crystal; space group; case; method; calculated direct gap Eg,dir [eV]; experimental value
xenon difluoride (XeF2); I4/mmm, #139; at 2 gigapascals; HSE06+D3; 4.395; -
copper indium sulfide (CuInS2); Pnma, #62; -; HSE03+SOC; 1.232; CuInS2 (I-42d): band gap = 1.5 eV (optical absorption and thermoreflectance)
SrZnOTe; P6_3mc, #186; (10-10) in-plane biaxial strain of +1.5%, no out-of-plane cell relaxation; r2SCANh; 2.849; -
CaNbNO2; P4mm, #99; -; PBEsol; 1.890; -
Al3NP2; P6_3mc, #186; at 7.5 gigapascals; HSEsol; 0.907; -
antiferrodistortive strontium titanate; -; -; LDA; 1.841; band gap = 3.26 eV (perovskite, single crystal, 3 K, optical absorption)
Li2BaP2 (lithium barium phosphide); I4/mmm, #139; -; HSE06; 0.913; -
ScPb2TaO6 (scandium lead tantalum oxide); I4/m, #87; -; HSE06; 3.467; -